Simulation summary

Within r2SCAN meta-GGA, InBi₂O₄F (#12) ((001)-plane biaxial strain: +1.6%) is found to have an energy at which optical absorption first reaches 10 per micrometre of 3.746 eV, a reflectance (589 nm) of 17.63 %, a RI at 589 nm of 2.447, a k at 589 nm of 0.000, a RI at 193 nm of 2.395 and a k at 193 nm of 1.460.

SnTi₃O₈ (#71) was studied in a calculation of effective masses (r2SCAN on HSE06's structure, without spin-orbit coupling), where its splitting between the top two valence bands at the VBM equals 0.55 eV.

Al₄AsSb₃ (#121) was studied in DFT (PBEsol) (remark: doubtful), where its εs equals 13.1.

Within r2SCAN+rVV10, the GaY₅S₉ (010) surface (#2) (outermost layer Y, subsurface Ga, from the bulk band edges) is found to have a surface IP of 4.86 eV.

Within r2SCAN meta-GGA, Ba2SrTeO6 (C2/m) (at 300 K) is found to have a median phonon mean free path for heat conduction of 1.7 nm, a κ-weighted median phonon speed of 1.9 km/s and a median heat-carrier lifetime of 1.0 ps.

Within RS-DDH, Na₂Li₂SeTe (#99) is found to have a calculated lowest direct bandgap of 2.838 eV.

CoBaGe (#129) was studied in PET-OMat-S (machine-learned potential), where its ΔEf equals -0.36 eV/atom.

Within r2SCAN meta-GGA, GaPdLaCa (#38) is found to have a Ca-site Vzz of 0.56 ×10²¹ V/m², a η of the EFG at Ca of 0.09, a Ca quadrupolar coupling constant CQ (absolute value) of 0.549 MHz, a highest ν_NQR(Ca) of 0.118 MHz, a La-site Vzz of 2.51 ×10²¹ V/m² and a η of the EFG at La of 0.02.

CaCu5-type YFe5 (P6/mmm) was studied in r2SCAN meta-GGA, where its unscreened Drude plasma frequency ħω_p equals 4.27 eV, its minimum unscreened plasma energy over polarizations equals 4.21 eV, its lowest plasmon frequency equals 8.50 eV, its −ε′/ε″ (633 nm) equals 0.14, its solar absorptance of an opaque sample equals 41 % and its T_lum (film thickness 10 nm) equals 25 %.

Electrons in Ir₃ScB₄ (#176) was studied in HSE06+SOC, where its Seebeck coefficient (1e+18 cm⁻³ doping, 300 K) equals 32 μV K⁻¹, its Seebeck coefficient (1e+19 cm⁻³ doping, 300 K) equals 32 μV K⁻¹, its Seebeck coefficient (1e+20 cm⁻³ doping, 300 K) equals 33 μV K⁻¹ and its Seebeck coefficient (1e+21 cm⁻³ doping, 300 K) equals -28 μV K⁻¹.

NP-SnPtLa was studied in r2SCAN meta-GGA, where its DOS(EF) equals 0.67 per eV per atom.

Na2BiAtO6 (P21/c) was studied in r2SCAN shifted to the HSE06 gap, where its calculated absorption edge offset above Eg equals 0.76 eV, its optical absorption edge at 10 μm⁻¹ (direct transitions only) equals 1.90 eV, its direct absorption coefficient at 589 nm equals 33 per μm and its maximum theoretical PV efficiency for a 0.5-micrometer-thick absorber (direct absorption only) equals 13.2 %.

Within HSE06 hybrid DFT, Cr₄FeNaS₈ (#216) is found to have a ΔEf of -0.99 eV/atom.

Within r2SCAN+rVV10, YNa₂CsCl₆ (#146) is found to have a V/N of 28.6 A^3/atom.

RbNa2LiCl4 (Cmcm) was studied in r2SCAN+rVV10, where its V/N equals 24.0 A^3/atom.

Interstitial Mg in ceria (CeO2) (Fm-3m) was studied in r2SCAN with HSE06 band edges (remark: further charges may be stable), where its number of unpaired electrons per defect of charge +2 equals 0.00 and its number of unpaired electrons per defect of charge +1 equals 1.

Within r2SCAN+rVV10, GaH₄Br (#1) is found to have a hole effective mass at 15° from [110] of 1.1 m₀, a hole effective mass at 14° from [11̄0] of 1.2 m₀ and an effective mass of holes at 3° to the c-axis of 3.6 m₀.

Mg₂Sr₂Li₅O₂F₉ (#99) was studied in r2SCAN meta-GGA, where its ΔE vs. competing phases equals 22 meV/atom and its E_coh equals 4.85 eV/atom.

Zn₂MgO₃ (#139) (P = 1.5 GPa) was studied in HSE06 hybrid DFT, where its calculated energy band gap equals 3.43 eV. In the lab, Zn2MgO3 (alloy, P63mc) shows a band gap of 3.99 eV (film, optical transmission).

Within r2SCAN meta-GGA, Ga₂Mn₅V (#139) is found to have a V-site Vzz of -0.17 ×10²¹ V/m², a η of the EFG at V of 0.00, a V quadrupolar coupling constant CQ (absolute value) of 0.213 MHz, a highest ν_NQR(V) of 0.046 MHz, a Ga-site Vzz of -4.66 ×10²¹ V/m² and a η of the EFG at Ga of 0.00.

Within HSE06 hybrid DFT, K2LiScI5Br (Cm) is found to have a calculated energy band gap of 3.44 eV.

A Li_Cu center (site 3 of 3) in AlCu₄Sr₂Ge₃ (#21) (1 of 12 replaced) was studied in HSE06 hybrid DFT, where its average DOS within approximately ±0.4 eV of the Fermi level equals 0.365 states/eV per atom.

Au₂RhLa (#123) was studied in r2SCAN meta-GGA, where its D(EF) with spin-orbit interaction equals 0.23 per eV per atom.

Within SevenNet-l3i5 (machine-learned potential), Ga₂Ru₈TaZr₅ (#10) ((100)-plane biaxial strain: +2.4%, cell clamped out of plane) is found to have a strain energy per atom of 25.48 meV/atom and an average in-plane stress (σxx + σyy)/2 (tensile > 0) of 9.727 GPa.

C₁₃H₁₀BrNO₂ (#2) was studied in r2SCAN+rVV10, where its average QTAIM charge of C equals 0.18 e, its average QTAIM charge of H equals 0.17 e, its average QTAIM charge of O equals -1.25 e, its average QTAIM charge of N equals -1.34 e and its average QTAIM charge of Br equals -0.10 e.

Within r2SCAN meta-GGA, Pt9AgIn2 (P4/mmm) is found to have a Fermi-level DOS projected onto Pt 5d orbitals (per eV per Pt atom) of 1.07, a Fermi-level DOS projected onto Ag 4d orbitals (per eV per Ag atom) of 0.26, a Fermi-level DOS projected onto In 5s orbitals (per eV per In atom) of 0.21 and a Fermi-level DOS projected onto In 5p orbitals (per eV per In atom) of 0.15.

Ge3In2S6 (R3m) (on the lattice of Ge3Bi2S6) was studied in r2SCAN+rVV10, where its lowest q = 0 optical phonon frequency ν_opt (minus sign if imaginary) equals 25.76 cm⁻¹.

Within r2SCAN+rVV10, cubic SrMg(111) on tetragonal BaCu₂O₂(100) (remark: this method failed a lab check: work of separation) is found to have a work of separation of 1.38 J/m^2.

cubic AlAs(110) on cubic Rb₂TeCl₆(110) was studied in r2SCAN+rVV10, where its work of separation equals 0.797 J/m^2, its minimum distance across the interface d_min equals 2.18 Å and its interface dipole Δ equals 0.987 eV.

Within HSE06 hybrid DFT, MgSrBaAs₂ (#36) is found to have a high-frequency dielectric constant ε∞ of 7.67, an index of refraction of 2.77, a birefringence of 0.016, a normal-incidence reflectance below the band gap of 0.220 and an αel of 24.8 Å³ per formula unit.

In₂Ag₂Se₃S (#5) was studied in r2SCAN+SOC, where its valence-band ΔSO equals 0.15 eV, its SOC-induced valence-band spin splitting equals 6 meV, its spin-splitting coefficient αVB equals 0.19 eV Å, its CB spin splitting equals 0.00 meV and its spin-splitting parameter α of the conduction band equals 0.09 eV Å.

Bi₂Te₂S (#12) was studied in MACE-MPA-0+D3(BJ) (machine-learned potential), where its V/N equals 30.9 A^3/atom. Experimentally, Bi2Te2S (R-3m) has a volume of 32.48 Å³/atom (diffraction).